{"formula": "hexagonal V₄IrGaC₂", "sg": "P6̄m2", "xc": "DFT (r2SCAN)", "elastic constant C11 [GPa]": 444, "elastic constant C12 [GPa]": 124, "elastic constant C13 [GPa]": 139, "elastic constant C33 [GPa]": 439, "elastic constant C44 [GPa]": 154}
{"formula": "trigonal Na₂BeGeAs₂", "sg": "P3m1", "xc": "DFT (r2SCAN)", "DOS effective mass md* of the conduction band [m_e]": 0.83, "conduction band effective density of states Nc at 300 K [cm⁻³]": 1.9e+19, "energy separation to the next conduction band [eV]": 0.73, "effective hole mass [m_e]": 0.65, "valence band DOS mass [m_e]": 3.6, "effective density of states in the valence band at 300 K [cm⁻³]": 1.7e+20}
{"formula": "trigonal Na₂NbSe₃", "sg": "P3̄1m", "xc": "r2SCAN+rVV10", "remark": "the magnetic order is undecided", "magnetic moment [μ_B/atom]": 0.17}
{"formula": "monoclinic Sr₂PuHfN₄", "sg": "P2/m", "xc": "DFT (r2SCAN)", "magnetic polarization J [T]": 0.38}
{"formula": "La2Zr2O7", "sg": "C2/m", "xc": "DFT (r2SCAN)", "average Bader volume of La [Å3]": 20.3, "average Bader volume of Zr [Å3]": 12.2, "average Bader volume of O [Å3]": 19.3}
{"formula": "tetragonal NbRu₄Zn₂Ge", "sg": "P4/mmm", "xc": "PET-OMat-S (machine-learned potential)", "volume per atom [Å³/atom]": 14.3}
{"formula": "trigonal RbKNbBr₆", "sg": "P3̄1c", "xc": "r2SCAN+rVV10", "DOS effective mass md* of the conduction band [m_e]": 4.1, "conduction band effective density of states Nc at 300 K [cm⁻³]": 2e+20, "spacing of the two lowest conduction bands in the spin channel of the CBM [eV]": 0.00, "energy of the opposite-spin conduction band minimum above the CBM [eV]": 0.46, "effective hole mass [m_e]": 6.5, "valence band DOS mass [m_e]": 3.9}
{"formula": "Hg3ZnS4", "sg": "Amm2", "xc": "DFT (r2SCAN)", "volume per atom [Å³/atom]": 24.4}
{"formula": "alpha-Cu3V2O8", "sg": "P-1", "xc": "DFT (r2SCAN)", "maximum phonon frequency [cm^-1]": 953, "frequency of the uppermost LO branch as q → 0 [cm^-1]": 953, "average phonon frequency ⟨ω⟩ [cm^-1]": 380, "Debye temperature from the mean phonon frequency [K]": 728, "maximum phonon gap width Δω_max [cm^-1]": 130, "vibrational zero-point energy [meV/atom]": 70.6}
{"formula": "Ce2Si2O7", "sg": "P21/c", "xc": "r2SCAN+U and HSE06", "static εr": 13.0}
{"formula": "monoclinic Ba₂MgGa₂P₄", "sg": "C2/m", "case": "Gd dopant on a Ba site", "xc": "hybrid DFT (HSE06)", "remark": "4f levels left out", "(0/+) level relative to the valence band maximum [eV]": 0.90, "(0/+) level's depth below the conduction band minimum [eV]": 0.01}
{"formula": "monoclinic Mg(HSeO₃)₂", "sg": "P2₁/c", "case": "T/K = 300", "xc": "DFT (r2SCAN)", "phonon frequency below which 50% of the heat is carried [cm^-1]": 52, "phonon frequency below which 90% of the heat is carried [cm^-1]": 191}
{"formula": "RuPdAl2", "sg": "P4/mmm", "xc": "DFT (r2SCAN)", "N(EF) [per eV per atom]": 0.19}
{"formula": "rhombohedral La₂MgPtO₆", "sg": "R3̄", "xc": "DFT (r2SCAN)", "first-neighbor distance r(Pt–O) [angstrom]": 2.01, "first-neighbor distance r(Mg–O) [angstrom]": 2.04, "first-neighbor distance r(La–O) [angstrom]": 2.40}
{"formula": "trigonal Hf₃MoC₂Si₂", "sg": "P3m1", "xc": "DFT-PBEsol", "minimum optical phonon frequency ω_min at the Γ point (imaginary modes negative) [cm^-1]": 76.13, "ab-plane electron-phonon resistivity at 300 K [μΩ-cm]": 24.82, "phonon-limited resistivity along the c axis at 300 K [μΩ-cm]": 55.02, "λep": 0.459, "mean free path of electrons at 300 K [nm]": 5.818}
{"formula": "FeGa3", "sg": "P42/mnm", "xc": "HSE06+D3", "a-axis lattice constant [angstrom]": 6.121, "c-axis lattice parameter [angstrom]": 6.346, "measured": "a = 6.263, c = 6.555 Å (diffraction)"}